WC run on rock-salt NaBr (Fm-3m), +1% biaxial strain in the (111) plane finished: computed energy gap = 4.0 eV; vs lab value: unstrained NaBr (NaCl structure, Fm-3m): band gap = 7.5 eV
r²SCAN run on Cs3LuCl6 (cesium lutetium chloride) (P21/c) finished: formation energy per atom = -2.5 eV per atom
phonons alone in PBEsol, at 300 K run on fluorite-type LuH2 finished: electron mean free path at room temperature = 12.0 nm
GGA-PBE run on akimotoite (MgSiO3) (R-3) finished: computed Eg (direct) = 5.93 eV; vs lab value: MgSiO3 (enstatite, Pbca): band gap = 8.8 eV (300 K, normal-incidence specular reflectance)
DD-r2SCANH with spin-orbit coupling run on Sr2GaN2I (R-3m) finished: computed energy gap = 3.6 eV
r²SCAN run on Ta3Ru2W (P4/mmm) finished: lowest optical phonon frequency at Γ (imaginary shown as negative) = 81.78 cm^-1
GGA-PBEsol run on CsCl-type RuSi (Pm-3m) finished: ρ(300 K) = 4 μΩ·cm
r2SCAN, of the electrons alone, at long wavelengths run on K3TmV2O8 (potassium thulium vanadium oxide) (P-3m1) finished: index of refraction = 1.779, Δn = 0.008
r²SCAN run on infinite-layer SrFeO2 (P4/mmm) finished: maximum local magnetic moment = 3.30 μB, magnetisation μ0M = 0.00 T, energy of the lowest non-ferromagnetic order relative to the ferromagnetic state = -141.1 meV per magnetic atom; vs lab value: ordered moment = 3.6 μB (for Fe, at 10 K, by neutron diffraction, on a powder)
GGA-PBEsol run on AlN (aluminum nitride), at 5 GPa finished: computed direct gap Eg,dir = 4.308 eV; vs lab value: AlN (2H wurtzite, P63mc) at ambient pressure: band gap = 6.3 eV (direct)
rev-vdW-DF2 run on r-BN (R3m), free-standing 2D crystal, 1 layer finished: cleavage energy Ecl = 0.4 J/m²
r²SCAN run on MgGe2F6 (C2/c) finished: ρ = 2.69 g/cm^3, cohesive energy (E_coh) = 4.38 eV per atom
r2SCAN+rVV10 run on Li2PtAu intermetallic (I4/mmm) finished: atomic volume = 14 Å3/atom
PET-OMAD-S (machine-learned potential) run on Zn2TeS (P-4m2) finished: atomic volume = 23 Å3/atom
r²SCAN run on T′-La2PdO4 finished: elastic shear modulus = 59 GPa, Young's modulus E = 155 GPa
LAK run on K2LiP (P63/mmc) finished: computed Eg (direct) = 1.37 eV
r²SCAN run on Mg2Cu3Si (magnesium copper silicide) (P63/mmc) finished: ρ = 5.30 g/cm^3, cohesive energy (E_coh) = 3.54 eV per atom, electronic density of states at the Fermi level N(EF) = 0.205 per eV per atom
G0W0 with spin-orbit coupling run on ZnCrO4 (zinc chromium oxide) (Cmcm) finished: computed energy gap = 3.8 eV
GGA-PBE run on Sc2TiPdPt4 (P4/mmm) finished: ρ = 13.00 g/cm^3, cohesive energy (E_coh) = 5.93 eV per atom, electronic density of states at the Fermi level N(EF) = 0.65 per eV per atom
GGA-PBE run on FeCrWO6 (Cmmm) finished: magnetic moment per atom = 0.0 μB/atom
r²SCAN run on SmZn4As4 (samarium zinc arsenide) (P-3m1) finished: ρ = 6.05 g/cm^3, energy above the lowest-energy combination of other phases = 30 meV atom⁻¹, electronic density of states at the Fermi level N(EF) = 0.23 per eV per atom
HSEsol run on zinc-blende BP, +3.38% shear strain between [110] and [001] finished: computed direct gap Eg,dir = 3.863 eV; vs lab value: BP (F-43m): smallest direct gap = 4.25 eV (film, photo- and electroreflectance)
GGA-PBE run on Cr5MnB4 (P4/m) finished: elastic shear modulus = 201 GPa, Young's modulus E = 488 GPa
r²SCAN run on YPtGa (Pnma) finished: photon-energy span of the hyperbolic band = 0.00 eV, metric chroma (C*) = 7, CIE 1976 lightness (L*) = 74, color coordinate a* = 4, b* = 6, smallest principal value of ħω_p = 3.42 eV
a calculation of masses (PBEsol's bands fitted to HSE06's, without spin-orbit coupling) run on AcGaO3 (Pm-3m), carriers: electrons finished: me* (HSE06, lightest direction) = 0.28 mₑ, maximum eigenvalue of the electron effective mass tensor at the HSE06 level = 0.28 mₑ, electron density-of-states effective mass (HSE06) = 0.28 mₑ, assured m*_DOS,e (HSE06) = 0.28 mₑ, HSE06 Fermi surface complexity factor for electrons = 1.0, assured n-type complexity factor calculated with the HSE06 hybrid functional = 1.0
vdW-DF-cx run on Ir2CoNi5Si8 (iridium cobalt nickel silicide) (Pm), at 3 GPa finished: DOS within ~0.4 eV of EF = 0.318 states/eV per atom
r2SCAN+rVV10 run on CsTa3Te3 (P21/m) finished: atomic volume = 31 Å3/atom
optB86b-vdW run on Cd(NH3)I2 (Cm) finished: computed isolated monolayer bandgap = 2.00 eV
GGA-PBE run on hcp Hf finished: lowest optical phonon frequency at Γ (imaginary shown as negative) = 81.13 cm^-1
r²SCAN run on Ti3Co3BP2 (P-62m) finished: maximum local magnetic moment = 1.00 μB, magnetisation μ0M = 0.00 T, abs(P(EF)) = 0.0 %, energy of the lowest non-ferromagnetic order relative to the ferromagnetic state = -54 meV per magnetic atom
PBE+D3(BJ) run on Sb2SSeTe (Pm), free-standing 2D crystal, 1 layer finished: cleavage energy Ecl = 0.4 J/m²
r²SCAN run on Lu2ZnS4 (lutetium zinc sulfide) (Pnma) finished: atomic volume = 23 Å3/atom